Calculated properties

Calculations on SrOs4Sb12 [Im-3] with r2SCAN yield a plasma frequency of 1.99 eV, an RMS Fermi velocity of 2.09 ×10⁵ m/s and a product of electrical resistivity ρ and carrier mean free path λ of 31.2 ×10⁻¹⁶ Ω m².
With HSE06, we obtain for AuZn2AlPo4 [I-42m] a calculated energy gap of 0.00 eV.
With r2SCAN+D4, we obtain for BiSiTe3 [R-3] (NM calculation) a calculated energy gap of 1.09 eV. When BiSiTe3 (R-3) is measured, the band gap is 0.25 eV (infrared absorption edge).
With r2SCAN, we obtain for B2SO6 [Ibam] (for T = 300 K) a median mean free path of heat-carrying phonons of 14 nm, a median heat-carrier speed of 4.3 km/s and a median relaxation time of heat-carrying phonons of 3.0 ps.
With r2SCAN+rVV10, we obtain for the (101) surface of KSn(C2O4)F [P21/c] (ending in 2 O (out of 3 O) over SnC, C, O (out of 3 O) and OF) a mean tensile surface stress (τ11 + τ22)/2 of 0.2 N/m.
With r2SCAN, we obtain for Rb2CdO2 [Pbcn] a zz component of the O electric-field-gradient tensor in its principal axis system of -5.23 ×10²¹ V/m², an asymmetry parameter η of the O EFG tensor of 0.77, an O quadrupolar coupling constant CQ (absolute value) of 3.24 MHz and an O NQR frequency ν_NQR (highest line) of 0.890 MHz.
Calculations on ilmenite nickel titanate [R-3] with BEEF-vdW, with its ensemble's spread yield a formation energy of -2.10 eV/atom. Experimentally, it has a formation enthalpy of -1202 kJ/mol (298 K, Kubaschewski's thermochemical tables).
With r2SCAN+rVV10, for the best-conducting or the mean polarisation, we obtain for intermetallic LaAu3In4 [P4/mmm] an energy ħω_pl of the lowest plasma resonance (highest-conductivity or mean polarisation) of 11.06 eV.
With r2SCAN, we obtain for intermetallic Pd5GaBi [P4/mmm] an elastic shear modulus of 48.7 GPa, a Young's modulus of 131 GPa, a Poisson ratio (ν) of 0.34, a ρ_calc of 11.2 g/cm³, a bulk modulus B of 140 GPa and a universal anisotropy index A^U of 0.72.
With r2SCAN+rVV10, we obtain for LiCl5 [Cm] a shortest Cl–Cl distance of 2.01 angstrom and a Li–Cl nearest-neighbor distance of 2.30 angstrom.
With r2SCAN+rVV10, we obtain for YNiBi(110) [F-43m] grown on LaAlO3(110) [Pm-3m] a W_sep of 1.64 J m⁻², a shortest interfacial contact distance of 2.03 angstrom and an interface dipole barrier of 0.11 eV.
With r2SCAN+SOC, we obtain for Mg(BF4)F [C2/c] a spin splitting ΔEVB of 0.00 meV, a valence-band spin-splitting coefficient α of 0.00 eV Å, a spin splitting of the conduction band of 0.00 meV and a spin-splitting parameter α of the conduction band of 0.00 eV Å.
Calculations on intermetallic CaSnBi [Cmcm] with r2SCAN+rVV10 yield an optical reflectivity R at 450 nm of 66 %, an optical reflectivity R at 550 nm of 66 %, an optical reflectivity R at 633 nm of 69 % and an optical reflectivity R at 650 nm of 69 %.
With phonons at Γ and the response to a field (r2SCAN+rVV10), we obtain for bismuth indium sulfide (BiIn3S6) [P2_1/m] a total (electronic + ionic) dielectric constant passed to AMSET of 43.9 and an effective PO phonon energy ħω_PO of 23 meV.
With r2SCAN, we obtain for Bi2O2(AsO4) [P2_1/c] a mean Bader atomic volume of bismuth of 17.6 Å3, a mean Bader atomic volume of arsenic of 7.9 Å3 and a mean Bader atomic volume of oxygen of 13.9 Å3.
With LDA, we obtain for intermetallic LiLuNiSn [F-43m] ((001) biaxial strain, ε = +1%) a lowest zone-centre optic mode frequency (negative when imaginary) of 147.6 cm-1.